Task: estimate the a Pourbaix diagram (r2SCAN, with tabulated energies of ions and oxides) result for the strontium lanthanum selenide Sr4LaSe5 (I4/mmm) (pH: 7).
Answer: Pourbaix decomposition energy at pH 7 and −0.8 V 0.600 eV per atom, fraction of non-O, non-H atoms dissolved or released as gas at pH 7 and −0.8 V 90 % and Pilling–Bedworth ratio for the O-containing solids formed at pH 7 and −0.8 V 0.00